Measured properties

| composition | volume of the conventional unit cell [Å³], experimental |
|---|---|
| CuGeO3 (Pmma, 10 atoms per cell, diffraction) | 119.5 |
| CsGdS2 (P63/mmc, Z = 2, 293 K, diffraction) | 234.8 |
| Cd2Re2O7 (α-pyrochlore, Fd-3m, Z = 8) | 1068 |
| Y2Be2SiO7 (P-421m, Z = 2, diffraction) | 252.1 |